Computed values

With r²SCAN, we obtain for GaSi3 [P-3m1] a volume of 20.4 Å3/atom. Calculations on ScTe5 [Cmcm] with r2SCAN+rVV10 yield a volume of 33.5 Å3/atom. Calculations on Li2RhGa [F-43m] with r²SCAN yield a volume of 13.1 Å3/atom. Measurements on it find a volume of 13.72 Å³/atom (diffraction). With r²SCAN, we obtain for V2O5 [Cc] a volume of 13.4 Å3/atom. As measured, V2O5 (Pmmn) has a volume of 12.65 Å³/atom (diffraction). Calculations on Y4S3O4 [Amm2] with MACE-MPA-0 (machine-learned potential) yield a volume of 17.4 Å3/atom. Calculations on ZnIn6As4Se4 [F-43m] with r2SCAN+rVV10 yield a volume of 27.9 Å3/atom. Calculations on YPd6Sb4 [P-6m2] with r²SCAN yield a volume of 19.5 Å3/atom. Calculations on WMo2S3Te3 [Cm] with rVV10 yield a volume of 22.2 Å3/atom. Calculations on BeAg2TiS4 [I-42m] with HSE06 yield a volume of 20.3 Å3/atom. With r2SCAN+rVV10, we obtain for ordered Ga0.2Al0.8P [Imm2] a volume of 20.4 Å3/atom. Calculations on AgAuAl2S4 [I-4] with r²SCAN yield a volume of 21.0 Å3/atom. Calculations on Ti2Pd5 [C2/c] with r²SCAN yield a volume of 15.1 Å3/atom. Calculations on MgHfO3 [P63cm] with r²SCAN yield a volume of 11.3 Å3/atom. Calculations on Y2Pt4Zn5 [Fmmm] with r²SCAN yield a volume of 17.9 Å3/atom. With vdW-DF3-opt2, we obtain for downeyite (selenium dioxide) a volume of 14.6 Å3/atom. Measurements on SeO2 (P42/mbc) find a volume of 14.75 Å³/atom (286 K, diffraction). With PBEsol, we obtain for CSi5 [R32] a volume of 16.0 Å3/atom. Calculations on Y2HgO4 [Fd-3m] with r2SCANh yield a volume of 15.7 Å3/atom. With PET-OMat-S+D3(BJ) (machine-learned potential), we obtain for H2ScBr5 [P1] a volume of 25.4 Å3/atom. Calculations on RbCuMoCl6 [C2] with r2SCAN+U+rVV10 yield a volume of 28.0 Å3/atom. Calculations on La2PdNiPb2 [P-6m2] with PBEsol yield a volume of 23.9 Å3/atom. Calculations on Cs3NaMoWO8 [P3m1] with PET-OMat-S (machine-learned potential) yield a volume of 21.8 Å3/atom. With PET-OMat-S (machine-learned potential), we obtain for Sr2LaAl9 [R-3m] a volume of 21.8 Å3/atom. With r2SCAN+rVV10, we obtain for SrCuSbTe3 [P21/m] a volume of 30.5 Å3/atom. Calculations on Co2B3 [P6_3/mmc] with MACE-MPA-0 (machine-learned potential) (remark: doubtful: it relaxed to a cell whose proportions differ from the given one's by over 8%) yield a volume of 7.9 Å3/atom.